According to r2SCAN, Ag7Se2S2 (space group Cm, no. 8) has a density of 6.97 g/cm³, an energy above competing phases of 31 meV/atom, a cohesive energy of 2.92 eV/atom and a states at Fermi level of 0.39 per eV per atom.
At the r2SCAN level, Pd11Si4F4 (space group P21, no. 4) (ISPIN = 1) shows a density of 6.87 g/cm³, a cohesive energy of 4.67 eV/atom and a states at Fermi level of 0.323 per eV per atom.
At the r2SCAN level, KSb (space group P21/c, no. 14) shows a density of 3.46 g/cm³, an energy above competing phases of -40 meV/atom and a cohesive energy of 2.28 eV/atom. Measurements on it find a density of 3.52 g/cm³ (X-ray).
At the r2SCAN+rVV10 level, Sr2Bi2S5 (space group P-3m1) shows a density of 5.22 g/cm³, an energy above competing phases of 57 meV/atom and a cohesive energy of 4.02 eV/atom.
At the PBEsol level, Li3TaO4 (space group C2/m) shows a density of 5.93 g/cm³ and an energy above competing phases of 7 meV/atom.
According to r2SCAN, amorphous Co73Mo11B16 (at.%) (remark: a learned potential made the glass) has a density of 8.706 g/cm³, a mean coordination of 12.125, a mean bond length of 2.464 Å and a formation energy of 0.096 eV/atom.
According to r2SCAN+rVV10, amorphous (HfO2)0.837(Ta2O5)0.11(Nb2O5)0.052 (remark: a learned potential made the glass) has a density of 8.710 g/cm³, a Young's modulus of 136.835 GPa, a mean coordination of the cations of 6.361, a mean bond length of 2.073 Å and a formation energy of -3.496 eV/atom.
According to r2SCAN, lutetium oxybromide (space group P4/nmm, no. 129) has a density of 7.407 g/cm³, a mean distance to the nearest neighbour of 2.502 Å, a lattice constant a of 3.765 Å, a lattice constant c of 8.570 Å and a mean distance from the Lu site to its 4 nearest neighbours of 2.188 Å. Experiment gives LuOBr (P4/nmm) a = 3.765, c = 8.354 Å (293 K, diffraction).